Calculated properties

Compound, Space group, Case, experiment, Theory, Volume [Å³/atom]
C4H12Br6O4Ta2, P-1, -, "volume 14.38 Å³/atom (100 K, diffraction)", r2SCAN+D3(BJ), 14.7
ordered MgTe0.25Se0.75, R-3m, -, -, r2SCANh, 21.8
EuRa2TeO6, Fm-3m, -, -, DFT-r2SCAN, 16.4
Cu7Si, Fm-3m, +1% uniaxial strain along [110], -, GFN1-xTB (tight binding), 14.0
AgSc3C, Pm-3m, -, -, DFT-r2SCAN, 18.4
ordered Cs0.5Rb0.375K0.125H, R-3m, -, -, r2SCAN+rVV10, 28.1
YB12, Fm-3m, -, volume 8.11 Å³/atom (diffraction), DFT-HSE06, 8.0
Ga5N2As2Sb, R3m, +1% biaxial strain in the (0001) plane, -, DFT-r2SCAN, 19.3
Li2InBS4, I-4, -, -, MACE-MPA-0+D3(BJ) (machine-learned potential), 18.4
Mo8Nb, I4/mmm, -, -, DFT-r2SCAN, 15.9
InAs, P63/mmc, -, InAs (F-43m): volume 27.79 Å³/atom (diffraction), DFT-r2SCAN, 23.3
Li4Be3(PO4)3I, P-43n, -, -, DFT-r2SCAN, 11.8